First-principles data

Q: What does r2SCAN+U+rVV10 give for MnTiI4 (R-3m)?
A: The crystal density is 4.93 g/cc and the energy above the lowest-energy combination of other phases is 1 meV/atom.

Task: estimate the PBEsol result for potassium fluoride (Fm-3m) (at a pressure of 15 GPa) (remark: without LO-TO splitting).
Answer: maximum zone-center phonon frequency (no LO-TO splitting) 308 1/cm
In experiments on KF (Fm-3m) at ambient pressure, the highest zone-centre phonon is 185.8 cm⁻¹.

Q: What does PET-OMat-S (machine-learned potential) give for TiWRuNi (F-43m) (remark: without LO-TO splitting)?
A: The maximum zone-center phonon frequency (no LO-TO splitting) is 213 1/cm.

Task: estimate the LDA result for rock-salt strontium selenide ((001) biaxial strain, ε∥ = +3%, ε⊥ = 0).
Answer: calculated min. direct gap 2.497 eV
In the lab, unstrained SrSe (NaCl type, Fm-3m) shows a smallest direct gap of 4.47 eV (single crystal, 2 K, direct gap at X point).